Computed values

According to DFT-r2SCAN, V$_2$WB$_6$ [#166] (remark: without LO-TO splitting) has a highest phonon wavenumber at q = 0 (without LO–TO splitting) of 919 1/cm.
According to PET-OMat-S (machine-learned potential), Al$_4$P$_3$As [#25] (remark: without LO-TO splitting) has a highest phonon wavenumber at q = 0 (without LO–TO splitting) of 427 1/cm.
According to DFT-PBEsol, MgLa$_2$SiO$_6$ [#87] (remark: without LO-TO splitting) has a highest phonon wavenumber at q = 0 (without LO–TO splitting) of 760 1/cm.
According to DFT-r2SCAN, AgRhF$_5$ [#15] (remark: has imaginary modes; without LO-TO splitting) has a highest phonon wavenumber at q = 0 (without LO–TO splitting) of 598 1/cm.
At the r2SCAN+rVV10 level, Cu$_3$(SeO$_3$)$_2$Br$_2$ [#12] (remark: without LO-TO splitting) shows a highest phonon wavenumber at q = 0 (without LO–TO splitting) of 832 1/cm.
According to DFT-r2SCAN, Na$_3$GaS$_3$ [#14] (remark: without LO-TO splitting) has a highest phonon wavenumber at q = 0 (without LO–TO splitting) of 393 1/cm.
At the DFT-r2SCAN level, Rb$_2$ZrClI$_3$Br$_2$ [#8] (remark: without LO-TO splitting) shows a highest phonon wavenumber at q = 0 (without LO–TO splitting) of 298 1/cm.
At the PET-MAD-S 1.6+D3(BJ) (machine-learned potential) level, Ga$_4$TeS$_3$ [#156] (biaxially strained by -2.25% in the (0001) plane, cell otherwise fixed) (remark: without LO-TO splitting) shows a highest phonon wavenumber at q = 0 (without LO–TO splitting) of 360 1/cm.
At the DFT-r2SCAN level, half-Heusler MnNiSb [#216] (remark: without LO-TO splitting) shows a highest phonon wavenumber at q = 0 (without LO–TO splitting) of 231 1/cm.
According to HSE06+D3, Mg2H2O3 [P-3m1] (remark: without LO-TO splitting) has a highest phonon wavenumber at q = 0 (without LO–TO splitting) of 3986 1/cm.
According to DFT-r2SCAN, Ba$_3$TeO$_6$ [#14] (remark: without LO-TO splitting) has a highest phonon wavenumber at q = 0 (without LO–TO splitting) of 695 1/cm.
At the PBE0 level, Ho$_2$Ti$_2$O$_7$ [#227] (remark: without LO-TO splitting) shows a highest phonon wavenumber at q = 0 (without LO–TO splitting) of 807 1/cm.
According to DFT-HSE06, ScRuC$_2$ [#129] (remark: without LO-TO splitting) has a highest phonon wavenumber at q = 0 (without LO–TO splitting) of 1239 1/cm.
According to DFT-PBEsol, LaCuO$_2$ [#194] (remark: without LO-TO splitting) has a highest phonon wavenumber at q = 0 (without LO–TO splitting) of 706 1/cm. As measured, LaCuO2 (3-layer polytype, R-3m) has a highest zone-centre phonon of 652 cm⁻¹ (powder, Raman).
According to rVV10, AlGa$_3$O$_4$F$_4$ [#156] (remark: without LO-TO splitting) has a highest phonon wavenumber at q = 0 (without LO–TO splitting) of 685 1/cm.
At the DFT-r2SCAN level, BaMnN3 [Cmcm] (remark: has imaginary modes; without LO-TO splitting) shows a highest phonon wavenumber at q = 0 (without LO–TO splitting) of 1384 1/cm.
At the DFT-PBEsol level, Ag$_2$ClI [#156] (uniaxially strained by +0.5% along [11-20]) (remark: without LO-TO splitting) shows a highest phonon wavenumber at q = 0 (without LO–TO splitting) of 187 1/cm.
At the DFT-r2SCAN level, YTlSSe [P-6m2] (-2.4% uniaxial strain along [0001]) (remark: without LO-TO splitting) shows a highest phonon wavenumber at q = 0 (without LO–TO splitting) of 283 1/cm.
At the PET-MAD-S 1.6 (machine-learned potential) level, Ca$_2$Au$_2$AsP [#156] (remark: doubtful; without LO-TO splitting) shows a highest phonon wavenumber at q = 0 (without LO–TO splitting) of 216 1/cm.
According to DFT-r2SCAN, Cs$_2$TeF$_4$Cl$_2$ [#139] (remark: without LO-TO splitting) has a highest phonon wavenumber at q = 0 (without LO–TO splitting) of 485 1/cm.
At the PET-OMat-S+D3(BJ) (machine-learned potential) level, W$_2$S$_3$Te [#10] (remark: without LO-TO splitting) shows a highest phonon wavenumber at q = 0 (without LO–TO splitting) of 422 1/cm.
At the r2SCAN+rVV10 level, Ag$_2$AlAsSe$_4$ [#82] (remark: has imaginary modes; without LO-TO splitting) shows a highest phonon wavenumber at q = 0 (without LO–TO splitting) of 338 1/cm.
At the DFT-r2SCAN level, TiNi$_4$Au [#216] (remark: without LO-TO splitting) shows a highest phonon wavenumber at q = 0 (without LO–TO splitting) of 409 1/cm.
According to GFN1-xTB (tight binding), rhombohedral Bi$_2$Te$_3$ [#166] (remark: without LO-TO splitting) has a highest phonon wavenumber at q = 0 (without LO–TO splitting) of 176 1/cm. As measured, it has a highest zone-centre phonon of 134 cm⁻¹ (single crystal, 298 K, A1g Raman mode, bulk, Raman spectroscopy).